Computed values

formula & symmetry & case & method & result & experiment \\
\hline
TiNbMoRh & F-43m & - & SevenNet-0 (machine-learned potential) & lowest zone-center optical phonon frequency (negative if imaginary) 75.58 cm⁻¹ & - \\
W$_{3}$Re & P4$_{2}$/mmc & - & MACE-MPA-0 (machine-learned potential) & lowest zone-center optical phonon frequency (negative if imaginary) 51.18 cm⁻¹ & - \\
zinc oxide & - & - & PBEsol & lowest zone-center optical phonon frequency (negative if imaginary) 94.81 cm⁻¹; isotropic average of the lattice thermal conductivity tensor at 300 K 48.02 W/m·K; lattice contribution to the thermal conductivity normal to the c axis at 300 K 45.59 W/m·K; κ$_{L}$,c(300 K) 52.90 W/m·K; directionally averaged lattice thermal conductivity at 300 K without isotope scattering 53.33 W/m·K & thermal conductivity 54 W/(m K) (300 K, handbook value), thermal conductivity 42 W/(m K) (in the basal plane, 295 K, time-domain thermoreflectance), thermal conductivity 54 W/(m K) (single crystal, along c, 300 K) \\
VNbC$_{2}$ & P-6m2 & - & r²SCAN & lowest zone-center optical phonon frequency (negative if imaginary) 280.2 cm⁻¹; phonon resistivity ρ$_{ph}$ perpendicular to c at T = 300 K 39.43 micro-ohm cm; phonon-limited resistivity along the c axis at 300 K 15.34 micro-ohm cm; electron-phonon coupling constant λ 1.614; average distance an electron travels between collisions at 300 K 3.993 nm & - \\
rock-salt scandium arsenide & - & +2.4% biaxial strain in the (001) plane & r²SCAN & lowest zone-center optical phonon frequency (negative if imaginary) 198.4 cm⁻¹; phonon resistivity ρ$_{ph}$ perpendicular to c at T = 300 K 23.70 micro-ohm cm; phonon-limited resistivity along the c axis at 300 K 19.61 micro-ohm cm; electron-phonon coupling constant λ 0.106; average distance an electron travels between collisions at 300 K 27.69 nm & unstrained ScAs (Fm-3m): resistivity 219 μΩ cm (powder, 300 K, four-lead) \\
Cu3Au-type PdCu$_{3}$ & - & +1.6% biaxial strain in the (001) plane & r²SCAN & lowest zone-center optical phonon frequency (negative if imaginary) 138.1 cm⁻¹ & - \\
SrAlSn & P-6m2 & - & PBEsol & lowest zone-center optical phonon frequency (negative if imaginary) -27.21 cm⁻¹ & - \\
TiSiO4 & F-43m & - & LDA & lowest zone-center optical phonon frequency (negative if imaginary) 15.12 cm⁻¹ & - \\